First-principles data

| Formula | Symmetry | experiment | Theory | Bulk modulus B_0 [GPa] |
|---|---|---|---|---|
| orthorhombic CdAg₂GeS₄ | No. 33 | - | r2SCAN | 59 |
| cubic ZnTm | No. 221 | bulk modulus = 70.7 GPa (300 K) | revPBE+D3 | 71 |
| monoclinic Zn₃MgS₂Te₂ | No. 6 | - | PBEsol | 55 |
| cubic AlNiMoTi | No. 216 | - | PET-OMat-S (machine-learned potential) | 155 |
| Y4AsSb2Se | P2/m | - | PET-MAD-S 1.6 (machine-learned potential) | 65 |
| Co47Ga16Sb | Fmm2 | - | r2SCAN | 178 |
| tetragonal ZnTi | No. 123 | - | r2SCAN | 116 |
| rhombohedral La₃AsSe₃ | No. 161 | - | r2SCAN | 65 |
| orthorhombic RuCoPS | No. 31 | - | r2SCAN | 141 |
| orthorhombic AlIn₃As₂Sb₂ | No. 42 | - | PBEsol | 51 |
| tetragonal Zn₂Ni₅Ge | No. 139 | - | r2SCAN | 188 |
| tetragonal Hf₅Te₂ | No. 139 | - | r2SCAN+D4 | 54 |
| BiGeTe3 | R-3 | - | r2SCAN+rVV10 | 24 |
| orthorhombic In₃MgSc₂ | No. 65 | - | r2SCAN | 66 |
| YbNi2Ge2 | I4/mmm | - | r2SCAN | 112 |
| orthorhombic AuCuS | No. 57 | - | r2SCAN | 33 |